Computed values

## Au4Pd2Pu (I4/mmm, tetragonal)
DFT (r2SCAN) results
theoretical band gap: 0.00 eV

## LiPRb2S4 (Fddd, orthorhombic)
DFT (r2SCAN) results
volume: 27.9 Å³/atom

## BaBiBrCa3Te2 (Immm, orthorhombic)
DFT-PBEsol results
bulk modulus: 32 GPa

## weberite-type O7TaY3 (C2221, orthorhombic)
DFT (r2SCAN) results
volume: 13.3 Å³/atom
measured: volume = 13.17 Å³/atom (diffraction)

## Ca2Ge3Pt4V (P-4m2, tetragonal)
DFT (r2SCAN) results
mean Bader basin volume (Ca): 13.2 Å³
mean Bader basin volume (V): 11.6 Å³
mean Bader basin volume (Pt): 24.1 Å³
mean Bader basin volume (Ge): 16.5 Å³

## Cu6La12O25 (C2, monoclinic)
DFT (r2SCAN) results
distance to the next valence band of its spin: 0.00 eV

## Ir(111)/PbO(001) interface
r2SCAN+rVV10 results
spacing: 2.56 Å

## Al3Ir2NiTi3 (P-62m, hexagonal), (0001) biaxial strain, ε = +1.5%
DFT (LDA) results
volume: 14.4 Å³/atom

## La3P2Rh9 (P-3m1, trigonal)
DFT (r2SCAN) results
electrons per atom (filled shells, P 3p): 3.3
band centre from the Fermi level (filled shells, P 3p): -5.42 eV

## Ga5InSe3Te3 (Cm, monoclinic), uniaxially strained by +1% along [010]
rVV10 results
remark: without LO-TO splitting
highest zone-center phonon: 267 cm-1

## CoSn3Y (I4mm, tetragonal)
DFT (r2SCAN) results
mean interband ε2 from 800 to 2500 nm: 39

## BaYPt2Zn2 (P-3m1)
DFT (r2SCAN) results
states at the Fermi level per eV per atom of its element (Ba 5d): 0.74
states at the Fermi level per eV per atom of its element (Y 4d): 1.11
states at the Fermi level per eV per atom of its element (Pt 5d): 0.16
states at the Fermi level per eV per atom of its element (Zn 3d): 0.008

## cubic Sn3Y
DFT (r2SCAN) results
volume: 25.8 Å³/atom

## C13H9ClF5N (Pc, monoclinic)
r2SCAN+SOC results
valence spin splitting: 4 meV
conduction spin splitting: 0.00 meV

## Ba2PdAl7 (P-4m2)
DFT (r2SCAN) results
mean Bader charge (Ba): 1.15 e
mean Bader charge (Pd): -1.58 e
mean Bader charge (Al): -0.10 e

## CaO8P2Zr (Pnma, orthorhombic)
DFT (r2SCAN) results
quadrupole coupling size (Zr): 24.7 MHz
highest NQR line (Zr): 6.95 MHz